MS1 run on cubic perovskite rubidium cadmium chloride finished: cell volume per atom = 29.2 Å³ per atom; vs lab value: RbCdCl3 (Pnma): volume 26.90 Å³/atom (diffraction)